First-principles data

Crystal, Space group, Case, Method, Remark, Result, measured
Pb3Ga4O6(PO4)2, P321, -, HSE06 with spin-orbit coupling, -, HSE06 single-axis weight of the spin polarisation at the bottom of the conduction band 97 %; HSE06 spin splitting at the conduction band minimum 0.000 meV; Eg (HSE06+SOC) 4.35 eV; spin splitting at the top of the valence band with the HSE06 hybrid functional 24 meV; HSE06 conduction-band-edge Rashba constant 0.06 eV Å; overall proportion of CBM spin polarization along one axis from HSE06 97 %, -
RbAg2P4, I4/mmm, -, DFT-r2SCAN, -, total magnetic moment per atom 0.00 μB per atom, -
TiVNiBe, F-43m, -, DFT-r2SCAN, -, max. atomic moment 2.09 μ_B; μ_0M_s 0.71 T; magnitude of the spin polarisation P at the Fermi energy 100 %; energetic preference for ferromagnetism over the lowest-lying alternative ordering 109 meV per magnetic atom, -
Cs2V4O11, Pmm2, -, r2SCAN+rVV10, -, density 3.81 g/cc; ΔE vs. competing phases 10 meV/atom; cohesive energy Ec 5.67 eV per atom, -
La2FeAs4, Fmm2, -, DFT-r2SCAN, -, density 6.30 g/cc; ΔE vs. competing phases 107 meV/atom; cohesive energy Ec 4.43 eV per atom; DOS at EF 0.29 per eV per atom, -
Hg2SbF7, C2, -, r2SCAN+D4, -, atomic volume 18.1 A^3/atom, -
La3Sb, Pm-3m, -, DFT-r2SCAN, -, computed band gap 0.00 eV, -
rhombohedral lanthanum aluminate, R-3c, -, DFT-HSE06, -, computed band gap 5.54 eV, band gap = 5.6 eV (perovskite)
(11-20)-oriented Al2NP surface, P3m1, 5.2 Å slab, DFT-r2SCAN, -, computed lowest direct band-gap energy E_dir 2.041 eV, -
CoIr4Al5, P4/mmm, -, DFT-r2SCAN, -, max. atomic moment 0.84 μ_B; μ_0M_s 0.00 T; magnitude of the spin polarisation P at the Fermi energy 0.0 %; energetic preference for ferromagnetism over the lowest-lying alternative ordering -2 meV per magnetic atom, -
InSbPAs, Pmm2, -, DFT-PBEsol, -, atomic volume 22.4 A^3/atom, -
Mo3ReS8, Pmm2, -4.5% equibiaxial strain in (010), GFN1-xTB (tight binding), doubtful: it relaxed to a cell whose proportions differ from the given one's by over 8%, electronic DOS in a window of about ±0.4 eV centered on the Fermi energy 0.246 states/eV per atom; E(ε) − E(0) 42.59 meV/atom; ⟨σ∥⟩ (tension positive) -8.824 GPa, -
magnesium metagermanate, Ibca, -, DFT-r2SCAN, -, density 4.88 g/cc; ΔE vs. competing phases 93 meV/atom; cohesive energy Ec 5.08 eV per atom, "MgGeO3 (ilmenite, R-3): density = 4.97 g/cm³"
K2AgNbO4, Amm2, -, DFT-r2SCAN, -, density 4.34 g/cc; cohesive energy Ec 4.85 eV per atom, -
LiCdPS4, I-4, -, "r2SCAN, of the electrons alone, at long wavelengths", -, optical index n 2.081; refractive index anisotropy (Δn) 0.011, -
Na4UO5, I4/m, temperature: 300, "Boltzmann equation in PET-OMat, on a structure that the potential relaxed and DFT didn't", -, "mean lattice thermal conductivity κL at 300 K (BTE, machine learning potential) 4.44 W m-1 K-1; BTE-calculated κ_latt in the direction of easiest heat flow at 300 K (ML interatomic potential) 5.71 W m-1 K-1; smallest eigenvalue of κ_lat (ML potential, phonon BTE, T = 300 K) 3.80 W m-1 K-1; lattice thermal conductivity anisotropy ratio κ_max/κ_min at 300 K (BTE, machine-learned potential) 1.50; average isotopically pure lattice thermal conductivity at 300 K (BTE, machine-learning potential) 4.44 W m-1 K-1; mean frequency-normalised phonon linewidth at 300 K from MLIP-based Boltzmann transport 4.3 %", -
RbKTe2, P63/mmc, -, DD-RSH-CAM with spin-orbit coupling, -, computed minimum direct energy gap less the fundamental gap with the dielectric-dependent range-separated hybrid DD-RSH-CAM 0.00 eV, -
CaIr2Si2, I4/mmm, -, r2SCAN+rVV10, -, density 9.66 g/cc; ΔE vs. competing phases -118 meV/atom; cohesive energy Ec 6.41 eV per atom; DOS at EF 0.26 per eV per atom, -
AlB2-type hafnium diboride, -, -, DFT-PBEsol, -, electronic DOS in a window of about ±0.2 eV centered on the Fermi energy 0.100 states/eV per atom; direction-averaged Drude plasma frequency 4.746 eV; unscreened plasma energy in the basal plane 4.824 eV; ρ0λ averaged over transport directions 21.49 10⁻¹⁶ Ω m²; basal-plane ρλ 20.82 10⁻¹⁶ Ω m²; c-axis resistivity scaling figure of merit (ρ0λ) 22.95 10⁻¹⁶ Ω m², -
vacancy-ordered double perovskite rubidium hexachlorozirconate, Fm-3m, -, DFT-PBEsol, without LO-TO splitting, maximum zone-center phonon frequency (no LO-TO splitting) 324 cm^-1, -
lonsdaleite (carbon), -, -4.5% equibiaxial strain in (10-10), non-SCC DFTB (tight binding), -, computed lowest direct band-gap energy E_dir 7.203 eV, "unstrained C (diamond, Fd-3m): smallest direct gap = 7.12 eV (single crystal, 133 K, reflectance)"
CaBiS2F, P4/nmm, "sheet, 1 layer", PBE+D3(BJ), -, average nearest-neighbor distance 2.505 Å; height difference Δz between the highest and lowest atoms 10.83 Å; lattice constant a 3.917 Å, -
Zr7Pd13, P-1, spin-unpolarized, DFT-r2SCAN, -, atomic volume 17.3 A^3/atom, -
TlLuO2, R-3m, -, DFT-HSE06, -, computed band gap 1.99 eV, -
WSeTe, P63mc, "sheet, 1 layer", PBE+D3(BJ), -, cleavage energy 0.64 J m⁻², -
BaCaSn2O6, Pmc21, -, DFT-HSE06, -, computed smallest direct gap 3.44 eV; computed energy gap including spin-orbit interaction 3.40 eV; density 6.38 g/cc; ΔE vs. competing phases 45 meV/atom, -
hexagonal palladium monotelluride, -, -, DFT-r2SCAN, -, intrinsic resistivity at 300 K 27.2 μΩ·cm, "resistivity = 61.7 μΩ cm (NiAs-type hexagonal, single crystal, 300 K, four-probe resistivity)"
Li2UCl6, P-31m, -, DFT-r2SCAN, -, atomic volume 23.7 A^3/atom, -
PbSnO2, P4mm, "2D sheet, thickness 1 layer", rev-vdW-DF2, -, cleavage energy 0.44 J m⁻², -
indium monoselenide, I-42d, -, DFT-r2SCAN, -, formation energy from the elements -0.52 eV per atom, InSe (phase not stated): formation enthalpy = -28 kcal/mol (298 K)
ScAu2, I4/mmm, -, DFT-r2SCAN, -, atomic volume 18.3 A^3/atom, -
PbCr3O6, C2/m, -, r2SCAN+rVV10, -, max. atomic moment 2.21 μ_B; μ_0M_s 0.00 T; magnitude of the spin polarisation P at the Fermi energy 0.0 %; energetic preference for ferromagnetism over the lowest-lying alternative ordering -11 meV per magnetic atom, -